At the MS1 level, Au<sub>3</sub>Ag<sub>6</sub>In<sub>2</sub> (#12) shows a DOS within ~0.4 eV of E<sub>F</sub> of 0.275 states/eV per atom.

At the HSE level, Ag<sub>2</sub>AlGaO<sub>4</sub> (#166) (1/1 superlattice) shows a density ρ of 6.776 g/cm³, an average nearest-neighbor distance of 1.994 Å, an a-axis lattice constant of 2.942 Å, a c lattice constant of 36.92 Å, an average distance from Ga to its 6 nearest neighbors of 1.980 Å and an average distance from Al to its 6 nearest neighbors of 1.941 Å.

At the RPBE level, ScMgGa2 (Amm2) (remark: −1.49 eV on another face) shows a ΔE_O (RPBE) of -1.75 eV.

At the r²SCAN level, rutile-type CoF<sub>2</sub> shows a largest atomic magnetic moment of 2.59 μB, a saturation magnetic polarisation J<sub>s</sub> of 0.00 T and an energy of the lowest non-ferromagnetic order relative to the ferromagnetic state of -16.4 meV per magnetic atom. As measured, it has an ordered moment of 2.57 μB (rutile, powder, for Co, neutron diffraction).

According to r²SCAN, amorphous Al0.6Ta0.4O1.9 on Ge (remark: a learned potential made the glass; this method failed its lab check) has a mass density of the insulator of 4.990 g/cm³ and a high-frequency dielectric constant of the insulator of 3.123.

At the r²SCAN with HSE06 band edges level, zinc selenide (001) with a HfSn overlayer (remark: this method failed its lab check) shows a Φ<sub>Bn</sub> of 0.72 eV and a Φ<sub>Bp</sub> of 1.57 eV.

At the r²SCAN level, NbRu (#51) shows a nearest-neighbour bond length d(Nb–Ru) of 2.62 Å and a Nb–Nb nearest-neighbor distance of 2.69 Å.

According to HSE06 + spin-orbit coupling, holes in the valence band of ordered GeSe<sub>0.5</sub>S<sub>0.5</sub> (#160) has a peak τ-scaled power factor σS²/τ at 300 K of 5.7 ×10¹⁰ W/(m K² s), a peak τ-scaled power factor σS²/τ at 600 K of 14 ×10¹⁰ W/(m K² s) and a peak τ-scaled power factor σS²/τ at 900 K of 23 ×10¹⁰ W/(m K² s).

According to r²SCAN+rVV10 shifted to the HSE06 gap, AgC<sub>2</sub>O<sub>2</sub> (#14) has a direct absorption edge (α = 1 μm⁻¹) of 3.28 eV, a theoretical offset of the absorption onset above the band gap of 0.50 eV, a direct absorption edge (α = 10 μm⁻¹) of 3.91 eV, an α at 589 nm (direct transitions only) of 0.00 per μm and a η<sub>max</sub> of an ideal 0.5 μm thick solar cell (direct transitions only) of 2.3 %.

According to r²SCAN + spin-orbit coupling, holes in the valence band of ordered inverse spinel MgGa<sub>2</sub>O<sub>4</sub> (#91) has a peak τ-scaled power factor σS²/τ at 300 K of 22 ×10¹⁰ W/(m K² s), a peak τ-scaled power factor σS²/τ at 600 K of 38 ×10¹⁰ W/(m K² s) and a peak τ-scaled power factor σS²/τ at 900 K of 41 ×10¹⁰ W/(m K² s).

According to r²SCAN+rVV10 shifted to the HSE06 gap, Rb<sub>2</sub>ScPuS<sub>4</sub> (#10) has a theoretical offset of the absorption onset above the band gap of 0.06 eV, a direct absorption edge (α = 10 μm⁻¹) of 3.14 eV, an α at 589 nm (direct transitions only) of 0.00 per μm and a η<sub>max</sub> of an ideal 0.5 μm thick solar cell (direct transitions only) of 15.4 %.

At the GGA-PBEsol level, Sr2Al3Ge (Pmm2) shows a lowest optical-branch frequency at the BZ center (negative for an imaginary mode) of 81.90 cm⁻¹, an electron-phonon coupling constant λ of 0.393 and a conduction-electron mean free path at 300 K of 5.741 nm.